Calculated properties

[DFT (PBEsol)] Be-Au compound BeAu (space group Pm-3m): linear CTE α_avg (300 K) = 16.31 ppm/°C, mode-averaged Grüneisen parameter at T = 300 K = 2.729, Cp at 300 K = 47.26 J/(mol K), S(298.15 K) = 69.42 J/(mol K)
[DFT (PBEsol)] Pb (space group Fm-3m): linear CTE α_avg (300 K) = 22.86 ppm/°C, Cp at 300 K = 26.38 J/(mol K), S(298.15 K) = 62.38 J/(mol K) [experimental value: linear thermal expansion coefficient = 29 10⁻⁶/K (293 K, selected literature value), heat capacity = 26.5 J/(mol K) (293 to 373 K), standard entropy = 64.81 J/(mol K) (298.15 K)]
[PET-OMat, quasi-harmonic to first order, at constant pressure (on a structure that the potential relaxed and DFT didn't)] CuCrO2 (space group R-3m): constant-pressure heat capacity at 300 K from a machine-learning potential = 76.0 J/(mol K) [experimental value: heat capacity = 76.52 J/(mol K) (powder, 298.15 K, DSC and drop calorimetry)]
[a learned potential, quasi-harmonic to first order, at constant pressure, on a structure that the potential relaxed and DFT didn't] PrPdCdZn3 (space group P-6m2): constant-pressure heat capacity at 300 K from a machine-learning potential = 149.4 J/(mol K)